DFT results

At the PBEsol level, Ti4MnCo in Cmmm shows a density of states within about 0.2 eV of the Fermi level of 1.256 states/eV per atom, a shear modulus (Hill average) of 61.64 GPa, a Young's modulus (Hill average) of 163.8 GPa, a Poisson's ratio (Hill average) of 0.329, a longitudinal speed of sound in a polycrystal of 6.278 km/s and a transverse speed of sound in a polycrystal of 3.171 km/s.

According to r2SCAN+rVV10, Co(SCN)2 in C2/m has an energy above hull of 360 meV/atom, a cohesive energy of 5.03 eV/atom and a density of 2.77 g/cm³. As measured, it has a density of 1.955 g/cm³.

According to r2SCAN+SOC, n-type carriers in α-trigermanium tetranitride has a highest power factor over relaxation time (300 K) of 2.1 ×10¹⁰ W/(m K² s), a highest power factor over relaxation time (600 K) of 5.7 ×10¹⁰ W/(m K² s) and a highest power factor over relaxation time (900 K) of 10 ×10¹⁰ W/(m K² s).

At the r²SCAN level, Cu3InO3 in P2/c shows a density of 6.61 g/cm³, an energy above competing phases of 75 meV/atom, a cohesive energy of 4.15 eV/atom and a states at Fermi level of 0.05 per eV per atom.

At the r²SCAN level, In2IrPd in No. 225 shows a bulk modulus of 164 GPa.

According to r²SCAN, CuMoPt2 in No. 123 has an interband ε2 (0.5 eV) of 63, an interband ε2 (0.75 eV) of 48, an interband ε2 (1 eV) of 46, an interband ε2 (1.25 eV) of 44, an interband ε2 (1.5 eV) of 43 and an interband ε2 (2 eV) of 28.

According to RPBE, rubidium iron molybdate in No. 164 has a lattice constant a of 5.803 Å and a lattice constant c of 8.376 Å. Experiment gives RbFeMo2O8 (P-3m1) a = 5.69, c = 7.48 Å.

According to HSE06+SOC, electrons in Rh2MoO6 in P42/mnm has a highest power factor over relaxation time (300 K) of 5.2 ×10¹⁰ W/(m K² s), a highest power factor over relaxation time (600 K) of 22 ×10¹⁰ W/(m K² s) and a highest power factor over relaxation time (900 K) of 41 ×10¹⁰ W/(m K² s).

At the LDA level, SrRh2P2 in I4/mmm (on the lattice of BaRh2P2) (remark: without LO-TO splitting) shows a top optical phonon of 375 cm-1.

At the r2SCAN+rVV10 level, AlAs4Ga2In in No. 121 shows a bulk modulus of 71 GPa.

At the r²SCAN level, Mg4MnN4 in No. 2 shows a volume of 11.4 Å³/atom.

According to r²SCAN, a self-localized electron in hexagonal trilithium phosphide in No. 194 (remark: no self-trapped carrier was found) has a trapping energy of 0.00 eV.

At the r²SCAN level, Hf2FePdSb2 in I-42d shows a mean electron mass of 1.10 m_e.

At the a thermal average over PBEsol's bands (fitted to HSE06's, with spin-orbit coupling) level, zinc-blende gallium mononitride shows a holes' conductivity mass on HSE06's bands of 0.992 mₑ.

According to PBEsol, CdSiAs2 in Amm2 has a density of 4.931 g/cm³, a mean distance to the nearest neighbour of 2.426 Å, a lattice constant a of 8.202 Å, a lattice constant b of 8.138 Å and a lattice constant c of 11.72 Å. In experiments on CdSiAs2 (chalcopyrite, I-42d), the density is 5.12 g/cm³ (X-ray density, X-ray diffraction).

According to r²SCAN, MoN2Sc in No. 166 has a density of states within about 0.2 eV of the Fermi level of 0.355 states/eV per atom and a mean Fermi velocity of 5.377 10⁵ m/s.